GGA-PBE predicts that A15 V<sub>3</sub>Sb (Pm-3n) (remark: without LO-TO splitting) has a highest-frequency Γ mode without LO–TO splitting of 265 cm⁻¹. Experiment gives NaCl (Fm-3m) a highest zone-centre phonon of 164 cm⁻¹ (film, far-infrared transmission). GGA-PBEsol predicts that rock-salt NaCl (Fm-3m) (at 4 GPa) (remark: without LO-TO splitting) has a highest-frequency Γ mode without LO–TO splitting of 222 cm⁻¹. Measurements on KBr (Fm-3m) find a highest zone-centre phonon of 115 cm⁻¹ (film, far-infrared transmission). GGA-PBEsol predicts that rock-salt KBr (remark: without LO-TO splitting) has a highest-frequency Γ mode without LO–TO splitting of 115 cm⁻¹. r²SCAN predicts that ZnBe3Te4 (I-42m) (remark: without LO-TO splitting) has a highest-frequency Γ mode without LO–TO splitting of 499 cm⁻¹. r2SCAN+rVV10 gives TlMgCl3 (Pm-3m) (remark: without LO-TO splitting) a highest-frequency Γ mode without LO–TO splitting of 302 cm⁻¹. r2SCAN+rVV10 gives CsCuZrSe3 (Cmcm) (remark: without LO-TO splitting) a highest-frequency Γ mode without LO–TO splitting of 232 cm⁻¹. r²SCAN gives ZnPt(CN)<sub>4</sub> (P-42m) (remark: without LO-TO splitting) a highest-frequency Γ mode without LO–TO splitting of 2268 cm⁻¹. Experimentally, PbSe (Fm-3m) has a zone-centre TO phonon of 5.4 meV (far-infrared reflection). GGA-PBEsol gives rock-salt PbSe (remark: without LO-TO splitting) a highest-frequency Γ mode without LO–TO splitting of 49 cm⁻¹. DFT-LDA predicts that ordered Ge<sub>0.5</sub>Si<sub>0.5</sub>C (P-4m2) (remark: without LO-TO splitting) has a highest-frequency Γ mode without LO–TO splitting of 799 cm⁻¹. r2SCAN+rVV10 predicts that LaCuGeTe<sub>3</sub> (Cmcm) (remark: without LO-TO splitting) has a highest-frequency Γ mode without LO–TO splitting of 159 cm⁻¹. GGA-PBE predicts that RuVN2 (P-6m2) (remark: without LO-TO splitting) has a highest-frequency Γ mode without LO–TO splitting of 605 cm⁻¹. r²SCAN predicts that IrAsTe (P2<sub>1</sub>3) (remark: without LO-TO splitting) has a highest-frequency Γ mode without LO–TO splitting of 250 cm⁻¹.